First-principles data

Compound	Space group	System	Theory	Result	experimental value
cubic LaH₂	-	at a pressure of 10 GPa	PBEsol	cell length a 5.374 Å; density 6.030 g/cm3; mean nearest-neighbour (NN) spacing 2.327 Å; smallest first-neighbour distance of hydrogen 2.327 Å; longest center-to-vertex distance in the H coordination polyhedron 2.327 Å; volume change -11.38 %	LaH2 (fcc, Fm-3m) at ambient pressure: density 5.14 g/cm³; LaH2 (fluorite, Fm-3m) at ambient pressure: a = 5.666 Å (298 K)
B2AsSb	R3m	at 2 GPa	PBEsol	cell length a 3.526 Å; cell length c 17.32 Å; density 5.832 g/cm3; mean nearest-neighbour (NN) spacing 2.105 Å; smallest first-neighbour distance of arsenic 2.044 Å; longest center-to-vertex distance in the As coordination polyhedron 2.137 Å	-
rhombohedral Al4C3	R-3m	at 5 GPa	PBEsol	cell length a 3.308 Å; cell length c 24.74 Å; density 3.059 g/cm3; mean nearest-neighbour (NN) spacing 1.948 Å; smallest first-neighbour distance of aluminum 1.903 Å; longest center-to-vertex distance in the Al coordination polyhedron 2.148 Å	Al4C3 (D71, R-3m) at ambient pressure: density 2.95 g/cm³; Al4C3 (D7_1, R-3m) at ambient pressure: a = 3.32, c = 24.95 Å
alpha-LiIO₃	-	-	PBEsol	cell length a 5.404 Å; cell length c 5.062 Å; density 4.717 g/cm3; mean nearest-neighbour (NN) spacing 1.881 Å	a = 5.481 Å, density 4.502 g/cm³ (305 K)
hcp Ti	-	-	PBE	cell length a 2.939 Å; cell length c 4.649 Å	a = 2.95, c = 4.71 Å (hcp)
Mo₂CuNiAl₈	P4/mmm, #123	Cd_Al center, sublattice concentration 1/16	PBEsol	cell length a 6.133 Å; cell length c 5.545 Å; average distance from the dopant site to its 10 nearest neighbors 2.856 Å; volumetric strain based on volume per atom 1.355 %	-
GeSi4	Cm	Al substituting for Si (site 1 of 8), 1 in 24	PBE	cell length a 6.803 Å; b-axis lattice constant 3.930 Å; cell length c 16.09 Å; average distance from the dopant site to its 4 nearest neighbors 2.449 Å; volumetric strain based on volume per atom 0.866 %	-
lithium formate monohydrate (LiCH₃O₃)	-	-	PBE+D3(BJ)	cell length a 9.918 Å; cell length c 4.825 Å; density 1.518 g/cm3; mean nearest-neighbour (NN) spacing 1.207 Å; smallest first-neighbour distance of hydrogen 0.991 Å; longest center-to-vertex distance in the H coordination polyhedron 1.109 Å	a = 9.974, b = 6.41, c = 4.833 Å (single crystal, 110 K, high-resolution single-crystal X-ray diffraction, on the paper's own axes)
AlBP₂	P4̄m2, #115	-	PBEsol	cell length a 3.472 Å; cell length c 5.221 Å; density 2.631 g/cm3; mean nearest-neighbour (NN) spacing 2.112 Å; smallest first-neighbour distance of boron 2.044 Å; longest center-to-vertex distance in the B coordination polyhedron 2.044 Å	-
AgInAsCl	P3m1, #156	-	r²SCAN	cell length a 4.286 Å; cell length c 7.063 Å; density 4.922 g/cm3; mean nearest-neighbour (NN) spacing 2.556 Å; smallest first-neighbour distance of silver 2.512 Å; longest center-to-vertex distance in the Ag coordination polyhedron 2.745 Å	-
Pb₂MgS₂Se	P3̄m1, #164	As_S center, +3% biaxial strain in the (0001) plane (indexed on the ordered cell), 12.5% As doping	PBEsol	cell length a 4.154 Å; cell length c 9.839 Å; average distance from the dopant site to its 6 nearest neighbors 2.876 Å; volumetric strain based on volume per atom 0.191 %	-
Mg₂TiGeO₆	R3, #146	Bi_Ge center, sublattice concentration 1/4	PBE	cell length a 5.142 Å; cell length c 14.02 Å; average distance from the dopant site to its 6 nearest neighbors 2.226 Å; volumetric strain based on volume per atom 3.852 %	-
LiBSiO₄	I4̄, #82	+1.6% (001) biaxial strain	PBEsol	cell length a 4.477 Å; cell length c 6.744 Å; density 2.698 g/cm3; mean nearest-neighbour (NN) spacing 1.581 Å; smallest first-neighbour distance of lithium 2.051 Å; longest center-to-vertex distance in the Li coordination polyhedron 2.051 Å	unstrained LiBSiO4 (I-4): a = 4.379, c = 6.778 Å (single crystal, single-crystal diffraction)
YMn₃Co	R3̄m, #166	-	PBE	cell length a 8.887 Å; cell length c 10.63 Å	-
hcp Hf	-	-2% (0001) biaxial strain	PBEsol	cell length a 3.097 Å; cell length c 5.069 Å; density 14.08 g/cm3; mean nearest-neighbour (NN) spacing 3.097 Å; smallest first-neighbour distance of hafnium 3.097 Å; longest center-to-vertex distance in the Hf coordination polyhedron 3.102 Å	unstrained Hf (hcp, P63/mmc): density 13.29 g/cm³ (298 K); unstrained Hf (hexagonal, P63/mmc): a = 3.19 Å
rock-salt ZrN	Fm-3m	at 8 GPa	PBEsol	cell length a 4.510 Å; density 7.619 g/cm3; mean nearest-neighbour (NN) spacing 2.255 Å; smallest first-neighbour distance of nitrogen 2.255 Å; longest center-to-vertex distance in the N coordination polyhedron 2.255 Å; volume change -2.760 %	ZrN (NaCl type, Fm-3m) at ambient pressure: a = 4.567 Å; ZrN (cubic, Fm-3m) at ambient pressure: density 7.32 g/cm³ (293 K)
purple plague (AuAl₂)	Fm3̄m, #225	-	PBEsol	cell length a 6.002 Å; density 7.709 g/cm3; mean nearest-neighbour (NN) spacing 2.599 Å; mean Al–neighbor distance (4 nearest neighbors) 2.599 Å	a = 5.999 Å (CaF2 type), density 7.5 g/cm³ (C1)
ZrMoGeSi₃	Amm2, #38	ε_[100] = -0.75%, uniaxial	PBEsol	cell length a 4.611 Å; b-axis lattice constant 4.694 Å; cell length c 8.312 Å; density 6.352 g/cm3; mean nearest-neighbour (NN) spacing 2.679 Å; smallest first-neighbour distance of molybdenum 2.684 Å	-
rock-salt CsH	Fm-3m	-	PBEsol	cell length a 6.260 Å; density 3.626 g/cm3; mean nearest-neighbour (NN) spacing 3.130 Å; mean Cs–neighbor distance (6 nearest neighbors) 3.130 Å	a = 6.38 Å (NaCl type (B1)), density 3.41 g/cm³ (cubic)
Li2TiO3	Immm	-	PBEsol	cell length a 2.907 Å; b-axis lattice constant 3.944 Å; cell length c 8.888 Å	-
PdN6H12O4	C2/m	-	r2SCAN+rVV10	cell length a 10.30 Å; b-axis lattice constant 6.987 Å; cell length c 5.943 Å; density 2.247 g/cm3; mean nearest-neighbour (NN) spacing 1.119 Å; conventional unit-cell parameter β 112.8 deg	-
zinc-blende InP	-	at a pressure of 1 GPa	PBEsol	cell length a 5.846 Å; density 4.848 g/cm3; mean nearest-neighbour (NN) spacing 2.531 Å; smallest first-neighbour distance of phosphorus 2.531 Å; longest center-to-vertex distance in the P coordination polyhedron 2.531 Å; volume change -1.420 %	InP (F-43m) at ambient pressure: density 4.787 g/cm³ (300 K); InP (cubic, F-43m) at ambient pressure: a = 5.869 Å
TaW	Cmmm, #65	-	PBEsol	cell length a 3.206 Å; b-axis lattice constant 4.572 Å; cell length c 4.509 Å; density 18.34 g/cm3; mean nearest-neighbour (NN) spacing 2.766 Å; shortest distance between tungsten and a neighbouring atom 2.766 Å	-
ScInAl2O6	R3	Cd substituting for Al (site 1 of 2), 1 in 8	PBE	cell length a 5.212 Å; cell length c 13.78 Å; average distance from the dopant site to its 6 nearest neighbors 2.237 Å; volumetric strain based on volume per atom 4.899 %	-
MgZn2O3	I-4m2	+1.5% uniaxial strain along [001]	PBEsol	cell length a 3.218 Å; cell length c 13.71 Å; density 4.748 g/cm3; mean nearest-neighbour (NN) spacing 1.971 Å; smallest first-neighbour distance of oxygen 1.967 Å; longest center-to-vertex distance in the O coordination polyhedron 1.979 Å	-
HfZrTi₂N₄	Cmmm, #65	-	PBEsol	cell length a 6.220 Å; b-axis lattice constant 8.768 Å; cell length c 3.106 Å; density 8.264 g/cm3; mean nearest-neighbour (NN) spacing 2.185 Å	-
SnSiGe2	P3m1	P substituting for Ge (site 5 of 6), 5.56% P	PBEsol	cell length a 4.134 Å; cell length c 20.12 Å; average distance from the dopant site to its 4 nearest neighbors 2.508 Å; volumetric strain based on volume per atom -0.243 %	-
CrAlO₂Cl₂	Pmm2, #25	-	rev-vdW-DF2	cell length a 3.160 Å; b-axis lattice constant 3.770 Å; cell length c 7.746 Å	-
InGa2N3	P3m1	-	PBEsol	cell length a 3.290 Å; cell length c 8.130 Å; density 6.455 g/cm3; mean nearest-neighbour (NN) spacing 1.968 Å	-
cubic BaF₂	Fm3̄m, #225	at a pressure of 4 GPa	PBEsol	cell length a 6.018 Å; density 5.343 g/cm3; mean nearest-neighbour (NN) spacing 2.606 Å; smallest first-neighbour distance of barium 2.606 Å; longest center-to-vertex distance in the Ba coordination polyhedron 2.606 Å; volume change -5.413 %	BaF2 (Fm-3m): density 4.89 g/cm³ (undoped); BaF2 (Fm-3m) at ambient pressure: a = 6.19 Å
GaSb-I	-	at a pressure of 2 GPa	PBEsol	cell length a 6.037 Å; density 5.780 g/cm3; mean nearest-neighbour (NN) spacing 2.614 Å; smallest first-neighbour distance of gallium 2.614 Å; longest center-to-vertex distance in the Ga coordination polyhedron 2.614 Å; volume change -3.408 %	GaSb (cubic, F-43m) at ambient pressure: density 5.613 g/cm³ (298 K); GaSb (zincblende, F-43m) at ambient pressure: a = 6.095 Å
NaAlSi	P4/nmm, #129	+2% (001) biaxial strain	PBEsol	cell length a 4.188 Å; cell length c 7.214 Å; density 2.049 g/cm3; mean nearest-neighbour (NN) spacing 2.750 Å; smallest first-neighbour distance of sodium 3.097 Å; longest center-to-vertex distance in the Na coordination polyhedron 3.563 Å	unstrained NaAlSi (anti-PbFCl type, tetragonal, P4/nmm): a = 4.122, c = 7.363 Å (XRD)